DFT results

formula; symmetry; theory; remark; bulk/shear modulus ratio; speed of longitudinal sound waves [km s⁻¹]; S-wave velocity VS [km s⁻¹]; mean acoustic wave velocity [km s⁻¹]; T_Debye [K]; κ_min [W/(m·K)]; lab value
EuIn2As2; P6_3/mmc; r²SCAN+rVV10; -; 1.69; 3.87; 2.23; 2.47; 244; 0.51; -
MnP4O12; P2_1; r²SCAN+U; -; 1.18; 5.20; 3.28; 3.61; 447; 1.1; -
Cd2P3I; C2/c; DFT (r2SCAN); -; 1.81; 4.22; 2.38; 2.65; 273; 0.60; -
Ba(OCN)I; Pnma; DFT (r2SCAN); -; 2.09; 3.38; 1.83; 2.04; 211; 0.47; -
TaNiPd; Cmcm; DFT (r2SCAN); metallic, and in good metals electrons carry most of the heat; 3.33; 4.82; 2.23; 2.52; 310; 0.88; -
CaGeS2; Pmc2_1; DFT (r2SCAN); -; 1.54; 4.97; 2.93; 3.25; 350; 0.79; -
PbS; P6_3mc; r²SCAN+rVV10; -; 1.94; 2.96; 1.63; 1.82; 181; 0.38; "PbS (Fm-3m): transverse speed of sound = 1900 m/s (300 K, ultrasonic pulse-echo), mean speed of sound = 2.128 km/s, Debye temperature = 227 K (200 K, calorimetric); PbS (cubic, Fm-3m): longitudinal speed of sound = 4080 m/s (298 K)"
C22H22MnN8O6S2; P-1; r²SCAN+rVV10; -; 2.17; 3.67; 1.96; 2.19; 299; 0.89; -
CdVO3Cl; Pnma; DFT (r2SCAN); -; 2.02; 4.39; 2.39; 2.67; 312; 0.79; -
Ti3Rh4In; R-3m; DFT (r2SCAN); metallic, and in good metals electrons carry most of the heat; 4.65; 5.03; 2.05; 2.33; 278; 0.82; -
type-I clathrate Sn; -; DFT (r2SCAN); -; 1.77; 3.63; 2.06; 2.30; 200; 0.37; Sn (I41/amd): longitudinal speed of sound = 3.32 km/s (293 K, isotropic solid), transverse speed of sound = 1.67 km/s (polycrystal, 295 K), Debye temperature = 196 K (calorimetric)
Zr2Rh3Si; R-3m; DFT (r2SCAN); metallic, and in good metals electrons carry most of the heat; 2.32; 5.98; 3.13; 3.50; 414; 1.1; -
Y4PdCu2Zn; R-3m; DFT (r2SCAN); metallic, and in good metals electrons carry most of the heat; 2.13; 4.44; 2.38; 2.66; 285; 0.66; -
Y3Ir3Zn; Cmcm; DFT (r2SCAN); metallic, and in good metals electrons carry most of the heat; 3.39; 4.05; 1.87; 2.10; 229; 0.58; -
SrO3; Aea2; DFT (r2SCAN); -; 3.32; 4.82; 2.23; 2.52; 309; 0.88; -
Er2S3; P2_1/m; DFT (r2SCAN); -; 2.25; 4.47; 2.36; 2.64; 279; 0.64; -
K3CeBi3Se8; R-3m; r²SCAN+rVV10; -; 1.69; 3.31; 1.90; 2.11; 199; 0.39; -
Ta3WB4; Pm; DFT (r2SCAN); metallic, and in good metals electrons carry most of the heat; 1.42; 6.48; 3.91; 4.32; 578; 1.6; -
PdSeS; P2_12_12_1; r²SCAN+rVV10; -; 2.03; 3.73; 2.03; 2.27; 247; 0.58; -
Ba2Zn3Al5; Ibam; DFT (r2SCAN); metallic, and in good metals electrons carry most of the heat; 1.43; 4.85; 2.92; 3.23; 340; 0.74; -
Sr2FeH6; Fm-3m; DFT (r2SCAN); -; 1.47; 5.20; 3.11; 3.44; 457; 1.3; -
Ca2PtIn3; P63/mmc; DFT (r2SCAN); metallic, and in good metals electrons carry most of the heat; 1.71; 4.05; 2.32; 2.58; 268; 0.59; -
Na4ThW4O16; I4_1/a; DFT (r2SCAN); -; 2.41; 3.55; 1.84; 2.05; 245; 0.64; -
Ca3ScTe4; Cmmm; r²SCAN+rVV10; metallic, and in good metals electrons carry most of the heat; 1.51; 4.30; 2.55; 2.83; 271; 0.54; -